| compound | space group | case | functional | remark | result | experimental value |
|---|---|---|---|---|---|---|
| YAuGeTe3 | P21/m | - | r2SCAN+rVV10 shifted to the HSE06 gap | - | refractive index n (λ → ∞) 3.84; optical dielectric constant 14.8; RI at 589 nm 4.87; double refraction at long wavelengths 0.687; birefringence at 589 nm 1.083; direct optical absorption onset E_onset at 1 μm⁻¹ 1.07 eV | - |
| Cs3As | P63cm | on the r2SCAN+rVV10 structure | r2SCAN+rVV10 with independent particles and HSE06's gap, where absorption reaches 1 per μm | - | computed optical band gap energy 1.24 eV | - |
| chalcopyrite AgGaTe2 | - | +3% biaxial (110) strain at constant perpendicular cell length | HSE06 | - | lowest optical phonon frequency at Γ (imaginary shown as negative) 35.71 cm-1 | - |
| V5Cu | No. 65 | - | r2SCAN | - | formation energy per atom 0.04 eV atom⁻¹ | - |
| Cs2PbZnBr6 | Fm-3m | - | r2SCAN+rVV10 | - | energy above the convex hull 48 meV per atom; atomisation energy per atom 2.97 eV atom⁻¹; volumetric mass density 4.94 g/cm³; formation energy per atom including spin-orbit coupling -1.420 eV atom⁻¹ | - |
| ScGa2 | No. 11 | - | r2SCAN+D3(BJ) | - | DOS within ~0.4 eV of EF 0.523 states/eV per atom | - |
| LaMgRu | No. 189 | - | r2SCAN | - | dNN(Mg–Ru) 2.75 Å; dNN(La–Ru) 3.05 Å | - |
| BaSrBi2Cu2S6 | No. 38 | - | WC | doubtful | electron band mass 0.35 mₑ | - |
| ordered Ba0.75Ca0.25O | No. 65 | - | HSE06+BSE | - | real part of the complex refractive index at 589 nm with excitonic effects 2.097 | - |
| Au5In | No. 65 | - | r2SCAN | - | C44 31.0 GPa; C55 20.6 GPa; C66 19.4 GPa | - |
| Ca2Pd2Ag | No. 71 | - | r2SCAN | - | bare intraband plasma frequency ħω_p 4.80 eV; lowest principal unscreened plasma frequency 4.24 eV; lowest-energy plasmon 7.61 eV; plasmonic figure of merit −ε′/ε″ at 633 nm 0.14; solar absorptance at zero transmittance 43 %; daylight transmittance of a 10 nm film 38 % | - |
| ZnBe3Te4 | P-43m | - | r2SCAN | - | volumetric mass density 5.19 g/cm³; energy above the lowest-energy combination of other phases 17 meV per atom; atomisation energy per atom 3.22 eV atom⁻¹ | - |
| Ba3Se2Po | No. 164 | (10-10) face, 16.4 Å slab | r2SCAN+D3(BJ)-ATM | - | surface ionisation energy 3.98 eV | - |
| Ag2SnF6 | No. 136 | valence-band holes | r2SCAN+SOC | The undoped crystal's own electrons and holes change the coefficient by 10 μV/K or more up to 10¹⁸ per cm³ at 900 K, and the second set's often at heavier doping and lower temperature too. Those values hang on the gap, and on giving electrons and holes the same relaxation time. r2SCAN usually makes a gap too narrow. HSE06 gives these bands a gap of 3.17 eV; The holes are so heavy that they may hop rather than move in bands, which the calculation assumes | thermopower at 900 K for a doping level of 1e+18 cm⁻³ 854 μV/K; thermopower at 900 K for a doping level of 1e+19 cm⁻³ 666 μV/K; thermopower at 900 K for a doping level of 1e+20 cm⁻³ 467 μV/K; thermopower at 900 K for a doping level of 1e+21 cm⁻³ 268 μV/K | - |
| La9Mg3Co2 | No. 164 | - | r2SCAN | - | DOS spin polarization at EF -3 % | - |
| Nb2VGe6 | C222 | - | r2SCAN | - | computed band-gap energy 0.00 eV | - |
| Cd3PCl3 | P-3m1 | - | r2SCAN+rVV10 | - | vibrational free energy F_vib at T = 50 K 26 meV per atom; vibrational free energy F_vib at T = 100 K 19 meV per atom; vibrational free energy F_vib at T = 200 K -6 meV per atom; vibrational free energy F_vib at T = 298 K -43 meV per atom; vibrational free energy F_vib at T = 600 K -198 meV per atom; vibrational free energy F_vib at T = 1000 K -464 meV per atom | - |
| Ca2MgCrN4 | No. 31 | (110) face, terminated by Mg over CaN | r2SCAN | - | surface energy per unit area 0.72 J m⁻² | - |
| PbCdSSe | No. 160 | - | r2SCAN | - | lowest optical phonon frequency at Γ (imaginary shown as negative) 58.81 cm-1; lattice thermal conductivity (κxx + κyy + κzz)/3 at room temperature 1.024 W/(m K); 300 K lattice thermal conductivity (LTC) transverse to the c axis 1.008 W/(m K); c-axis lattice thermal conductivity at room temperature 1.056 W/(m K); orientation-averaged phonon thermal conductivity at room temperature for isotopically pure material 1.025 W/(m K) | - |
| Y4CuO7 | No. 12 | - | r2SCAN+U | - | net magnetization 0.00 Bohr magnetons per atom | - |
| WSeS | P-3m1 | holes | HSE06+SOC | - | thermopower at 900 K for a doping level of 1e+18 cm⁻³ 593 μV/K; thermopower at 900 K for a doping level of 1e+19 cm⁻³ 398 μV/K; thermopower at 900 K for a doping level of 1e+20 cm⁻³ 210 μV/K; thermopower at 900 K for a doping level of 1e+21 cm⁻³ 88 μV/K | - |
| Cs(HF)(H2PO4) | Pbca | - | r2SCAN | - | volume 13.8 Å³/atom | volume 13.78 Å³/atom (diffraction) |
| Bi3RhO7 | No. 20 | (110) face, terminated by a half layer of O over 3 O | r2SCAN | - | work function φ 5.51 eV | - |
| Y3ScO6 | Cmc21 | holes | r2SCAN+SOC | - | thermopower at 600 K for a doping level of 1e+18 cm⁻³ 743 μV/K; thermopower at 600 K for a doping level of 1e+19 cm⁻³ 544 μV/K; thermopower at 600 K for a doping level of 1e+20 cm⁻³ 346 μV/K; thermopower at 600 K for a doping level of 1e+21 cm⁻³ 155 μV/K | - |
| PtInF6 | P-1 | - | r2SCAN | - | square root of the a-axis mean-square displacement of Pt at 298 K 0.093 Å; root mean square displacement (RMSD) of Pt along the crystallographic b axis at 298 K 0.096 Å; 298 K rms displacement ⟨u_c²⟩^(1/2) of platinum atoms 0.099 Å; square root of the a-axis mean-square displacement of In at 298 K 0.100 Å; root mean square displacement (RMSD) of In along the crystallographic b axis at 298 K 0.105 Å; 298 K rms displacement ⟨u_c²⟩^(1/2) of indium atoms 0.106 Å | - |
| PbSn4Te5 | No. 166 | - | PBEsol | - | c44 49.08 GPa; ν (Hill average) 0.242; longitudinal sound velocity vl (polycrystalline) 3.505 km s⁻¹; transverse sound velocity vt of the polycrystalline aggregate 2.046 km s⁻¹; θD from the mean sound velocity 213.7 K | - |
| NdBi2O4I | P4/mmm | at 300 K | r2SCAN | - | lattice thermal conductivity 5.3 W/(m K); lattice thermal conductivity κ_pure of isotopically pure material 5.3 W/(m K); lattice thermal conductivity at a grain size of 100 nm 4.0 W/(m K); lattice thermal diffusivity (D_lat) 2.8 mm²/s; isochoric heat capacity per unit volume 1.87 MJ/(m³ K); heat-capacity-weighted mean anharmonic linewidth relative to frequency (%) 3.1 | - |
| CsY2CuSe4 | No. 63 | (130) face, another cut of the same face | r2SCAN+rVV10 | may be polar | surface energy per unit area 0.83 J m⁻² | - |
| MgZn2InGaO6 | No. 6 | +1.5% biaxial (001) strain at constant perpendicular cell length | r2SCAN | - | directional harmonic mean hole mass ⟨1/mh*⟩⁻¹ 1.002 mₑ; strain energy per atom 6.043 meV per atom; mean in-plane stress (negative in compression) 5.478 GPa | - |
| LaCuTe2 | No. 62 | (001) face | r2SCAN+rVV10 | - | surface energy per unit area 0.41 J m⁻² | - |
| TiNbAlC | No. 164 | - | mBEEF | - | computed band-gap energy 0.00 eV | - |
| LaPd2Ag | R-3m | - | r2SCAN | - | wavelength at the reflectance minimum 500 nm; R at the reflectance dip 42 % | - |